Reported measurements

compound & method & unit-cell volume [Å³] \\
\hline
GaMn3C (cubic antiperovskite, Pm-3m, Z = 1) & experiment & 58.59 \\
CoP3 (skutterudite, Im-3, 32 atoms per cell) & experiment & 457.4 \\
HoPtSn (Fe2P type, P-62m, 9 atoms per cell) & experiment & 189 \\
SiO2 (Fd-3m, Z = 8, diffraction) & experiment & 360.9 \\
Na2AgSb (Cmcm, 16 atoms per cell, diffraction) & experiment & 423.9 \\
DyBi (Fm-3m, Z = 4, powder X-ray diffraction at room temperature) & experiment & 244 \\
CdH6C3O6 (C2/c, Z = 8, 293 K, diffraction) & experiment & 1267 \\
Li2ZnSb (CuHg2Ti type, F-43m, Z = 4, Zn/Li disordered on two sites, X-ray diffraction) & experiment & 271.1 \\
NpO2 (fluorite, Fm-3m, Z = 4, 298 K) & experiment & 160.1 \\
Sr2TbRuO6 (P21/c, Z = 2, diffraction) & experiment & 276.1 \\
Sr (α, fcc, Fm-3m, 4 atoms per cell, 298 K) & experiment & 225.3 \\
PrMg3 (Fm-3m, Z = 4, diffraction) & experiment & 407.7 \\
Na10Ga6Sn3 (P42/mnm, 76 atoms per cell, diffraction) & experiment & 1907 \\
LuNi2 (Fd-3m, Z = 8, diffraction) & experiment & 352.5 \\
CsGe (P-43n, 64 atoms per cell, 296 K, diffraction) & experiment & 2546 \\
MnCO3 (calcite type (rhodochrosite), R-3c, hexagonal axes, Z = 6, 299 K, X-ray diffraction) & experiment & 309.6 \\